| compound | conventional cell volume [Å³], lab-measured |
|---|---|
| Tc (hexagonal, P63/mmc, 2 atoms per cell) | 28 |
| Ti2Rh6B (Fm-3m, Z = 4, 298 K) | 478 |
| Na2CaMgP2O8 (P21/c, 56 atoms per cell, diffraction) | 634 |
| Sn4Pt (Ccce, Z = 4, single crystal, 100 K, single-crystal X-ray diffraction) | 461 |
| W5Si3 (W5Si3 type, I4/mcm, 32 atoms per cell) | 458 |
| PdAl (B2, Pm-3m, Z = 1, phase stable above 700 C) | 28 |
| HoAl2 (Fd-3m, Z = 8) | 476 |
| C4H8P3O2N3Cl4 (Cc, 96 atoms per cell, 120 K, diffraction) | 1310 |
| NaGe3P3 (Pmc21, 14 atoms per cell, 93 K, diffraction) | 315 |
| Ta2B (CuAl2 type, I4/mcm, 12 atoms per cell, X-ray diffraction) | 162 |
| Ti (β, bcc, Im-3m, 2 atoms per cell, high-temperature phase) | 36 |
| ZnSc2S4 (cubic spinel, Fd-3m, 56 atoms per cell, powder X-ray diffraction) | 1150 |